[PET-OMat-S (machine-learned potential)] Sn2GePb5 (space group #156): lowest optical phonon at the zone centre (negative if imaginary) = 12.42 cm⁻¹
[PET-OMAD-S (machine-learned potential)] AlCsSe3 (space group #9), +1.6% biaxial strain in the (001) plane, other dimensions held: lowest optical phonon at the zone centre (negative if imaginary) = 24.66 cm⁻¹
[GGA-PBEsol] SrSnO3 (space group R-3c): lowest optical phonon at the zone centre (negative if imaginary) = -28.96 cm⁻¹, mean electronic relative permittivity = 4.463, long-wavelength refractive index (mean over directions) = 2.113, birefringence (extraordinary less ordinary index) = -0.027
[r²SCAN] B3 aluminum antimonide, -2% uniaxial strain along [111]: lowest optical phonon at the zone centre (negative if imaginary) = 317.9 cm⁻¹, mean lattice thermal conductivity at 300 K = 58.67 W/(m K), lattice thermal conductivity across the c axis at 300 K = 59.15 W/(m K), lattice thermal conductivity along the c axis at 300 K = 57.71 W/(m K), mean lattice thermal conductivity at 300 K with a single isotope of each element = 61.35 W/(m K); vs experimental value: unstrained AlSb (F-43m): thermal conductivity 56 W/(m K) (300 K), thermal conductivity 0.56 W/(cm K); unstrained AlSb (zincblende, F-43m): thermal conductivity 0.56 W/(cm K), or 56 W/(m K) (polycrystal, 300 K, large grain)
[GGA-PBEsol] Bi2OS2 (space group Ibam), +4.5% shear strain between [100] and [001]: lowest optical phonon at the zone centre (negative if imaginary) = 46.25 cm⁻¹, mean electronic relative permittivity = 14.91, long-wavelength refractive index (mean over directions) = 3.861
[rVV10] BiSb3STe5 (space group #6), -1.2% uniaxial strain along [001] (remark: doubtful: differences from other cells or methods may come from unequal k-meshes, smearings or other settings): lowest optical phonon at the zone centre (negative if imaginary) = 33.41 cm⁻¹
[HISS] Ag3SO4F (space group #215): lowest optical phonon at the zone centre (negative if imaginary) = 46.10 cm⁻¹
[PET-OMat-S (machine-learned potential)] Sn2TiZrC4 (space group #156): lowest optical phonon at the zone centre (negative if imaginary) = 54.85 cm⁻¹
[GGA-PBEsol] HfBaSe3 (space group #2) (remark: doubtful: differences from other cells or methods may come from unequal k-meshes, smearings or other settings): lowest optical phonon at the zone centre (negative if imaginary) = 24.67 cm⁻¹
[MACE-MPA-0 (machine-learned potential)] PtSrBaBr (space group #11): lowest optical phonon at the zone centre (negative if imaginary) = 39.49 cm⁻¹
[PET-MAD-S 1.6 (machine-learned potential)] ZrNaRbF6 (space group #149): lowest optical phonon at the zone centre (negative if imaginary) = 66.59 cm⁻¹
[rVV10] CdPb3SSe3 (space group #44), -1% biaxial strain in the (001) plane: lowest optical phonon at the zone centre (negative if imaginary) = 27.93 cm⁻¹
[GGA-PBEsol] ScYNa2SeS3 (space group #6): lowest optical phonon at the zone centre (negative if imaginary) = 89.03 cm⁻¹, mean electronic relative permittivity = 6.075, long-wavelength refractive index (mean over directions) = 2.465
[HSE06] Zn2SSe (space group I-42d), -1% biaxial strain in the (110) plane: lowest optical phonon at the zone centre (negative if imaginary) = 79.44 cm⁻¹
[GGA-PBEsol] RhZnScO4 (space group #74), -0.75% biaxial strain in the (100) plane: lowest optical phonon at the zone centre (negative if imaginary) = 102.5 cm⁻¹
[r²SCAN] Bi4CdZnSr4 (space group #8), +3.6% biaxial strain in the (001) plane: lowest optical phonon at the zone centre (negative if imaginary) = 41.12 cm⁻¹